r2SCAN gives TiMn2Ge (Fm-3m) a mass density of 6.83 g/cc, a signed distance to the hull of all other phases (positive above) of 160 meV atom⁻¹, a cohesive energy Ec of 4.03 eV atom⁻¹ and a DOS at the Fermi level of 0.56 per eV per atom.
PBE+U gives TiMnO4 (I4_1md) a mass density of 4.53 g/cc.
r2SCAN gives Ti5Nb7Cu2 (P4mm) (remark: the magnetic order is undecided) a largest atomic magnetic moment of 0.43 Bohr magnetons, a magnetization of 0.11 T, a magnitude of the spin polarization at the Fermi level of 6 % and a ferromagnetic stabilization energy relative to the lowest competing magnetic order of 0.0 meV per magnetic atom.
r2SCAN gives NbTa6C7 (Immm) ((001) biaxial strain, ε = +1%) a V/N of 11.3 Å^3/atom.
r2SCANh predicts that RbNaMg2H6 (P4/mmm) has a calculated energy gap of 3.87 eV.
PBEsol predicts that Hf2InC (P63/mmc) (on the lattice of Ti2InC) has a calculated energy gap of 0.00 eV. Experiment gives unstrained Hf2InC (211 MAX phase, P63/mmc) a band gap of 0 eV (a metal, no gap).
SevenNet-0 (machine-learned potential) gives Al2ScTiO6 (R3) a shear modulus (VRH average) of 80.60 GPa, a Hill-averaged Young's modulus of 211.1 GPa, an elastic modulus C11 of 326.5 GPa, an elastic modulus C12 of 167.5 GPa, an elastic modulus C13 of 115.8 GPa and an elastic modulus C33 of 247.0 GPa.
HSEsol gives wolframite InTaO4 (P2/c) a calculated minimum direct band gap of 5.403 eV.
r2SCANh gives WSrBa2O6 (I4/m) a calculated energy gap of 4.23 eV.
r2SCAN gives Li4BN2Cl (P4/mmm) a calculated min. direct gap of 3.67 eV.
HSE06+D3 predicts that CuSbS2 (Pnma) has a V/N of 19.7 Å^3/atom. In the lab, it shows a volume of 20.69 Å³/atom (diffraction).
a learned potential, Reuss's bound at 300 K, on a structure that the potential relaxed and DFT didn't gives T2-W5SiB2 a Reuss bulk modulus at room temperature from a machine-learning interatomic potential of 301.9 GPa.
HSE06 gives kyawthuite (BiSbO4) a calculated min. direct gap of 4.39 eV, a mass density of 8.26 g/cc and a signed distance to the hull of all other phases (positive above) of -68 meV atom⁻¹.
derived from perturbation theory for the dielectric response (r2SCAN) gives Pb3SnTe4 (R-3m) a refractive index for light polarised along the slowest principal axis of 5.27 and a mean Born dynamical charge on Pb of 6.11 e.
r2SCAN gives MnMo2B2 (P4/mbm) a mass density of 8.36 g/cc, a signed distance to the hull of all other phases (positive above) of -64 meV atom⁻¹, a cohesive energy Ec of 5.87 eV atom⁻¹ and a DOS at the Fermi level of 0.33 per eV per atom.
SevenNet-l3i5 (machine-learned potential) gives NiAs-type CuSn a lowest optical phonon frequency at Γ (imaginary shown as negative) of 93.24 1/cm.
r2SCAN+rVV10 predicts that CuAgSe (P4/nmm) has a mass density of 8.04 g/cc, a signed distance to the hull of all other phases (positive above) of 47 meV atom⁻¹, a cohesive energy Ec of 3.43 eV atom⁻¹ and a DOS at the Fermi level of 0.07 per eV per atom. As measured, it has a density of 7.91 g/cm³ (tetragonal).
PBE gives LiCoF4 (P21/c) a ΔEf of -2.18 eV atom⁻¹.
r2SCAN+D4 gives GaCuBr2Cl2 (C2) a mass density of 3.81 g/cc and a signed distance to the hull of all other phases (positive above) of 3 meV atom⁻¹.
PET-OMAD-S (machine-learned potential) predicts that ordered Ga0.5Al0.5P (P-4m2) ((110) biaxial strain, ε = +3.6%) has a strain energy of 18.33 meV atom⁻¹ and an average in-plane stress (tensile positive) of 3.893 GPa.
r2SCAN gives TiNb2C3 (P-3m1) a ΔEf of -0.83 eV atom⁻¹.
r2SCAN+rVV10 predicts that NbSBr (Imm2) has a largest atomic magnetic moment of 0.40 Bohr magnetons and a magnetization of 0.00 T.
r2SCAN predicts that LiFeF4 (P-1) has a largest atomic magnetic moment of 3.99 Bohr magnetons, a magnetization of 0.00 T and a ferromagnetic stabilization energy relative to the lowest competing magnetic order of -119 meV per magnetic atom.
PBEsol gives ordered Sn0.25Si0.75 (Fmm2) (+1% biaxial strain parallel to (001), zero out-of-plane strain) a strain energy of 2.387 meV atom⁻¹ and an average in-plane stress (tensile positive) of 1.581 GPa.
HSE06 gives Tl7K3Cl10 (Cm) a calculated energy gap of 3.68 eV.
r2SCAN predicts that PuMgO4 (Cmmm) has a V/N of 12.3 Å^3/atom.
r2SCAN predicts that Hg3Mg5Sb (P6_3/mcm) has a planar-surface αs of 19 %, a plasmonic FOM (−Re ε/Im ε) at 300 nm of 1.97, an optical reflectance for 300 nm light of 74 %, a daylight transmittance at a film thickness of 10 nm of 18 %, a variation of reflectance R with polarisation at 300 nm of 5 points and a middle principal plasma frequency normalised by the highest of 0.73.
r2SCAN gives VMnCuO4 (Imma) a largest atomic magnetic moment of 4.11 Bohr magnetons, a magnetization of 0.00 T and a ferromagnetic stabilization energy relative to the lowest competing magnetic order of -11 meV per magnetic atom.
PBEsol gives ceria (CeO2) (Fm-3m) (+2.25% biaxial strain in the (001) plane) a lowest optical phonon frequency at Γ (imaginary shown as negative) of 252.0 1/cm.
r2SCAN gives Zr4Ti3GeO16 (P1) a ΔEf of -3.33 eV atom⁻¹.
PBEsol predicts that wurtzite ZnS (P6_3mc) (at 4 GPa) has a V/N of 18.3 Å^3/atom. As measured, ZnS (P63mc) at ambient pressure has a volume of 19.81 Å³/atom (diffraction).
vdW-DF2 gives tetragonal BaO2 (I4/mmm) (+2.4% biaxial strain in the (001) plane) a V/N of 18.9 Å^3/atom. As measured, unstrained BaO2 (I4/mmm) has a volume of 16.52 Å³/atom (diffraction).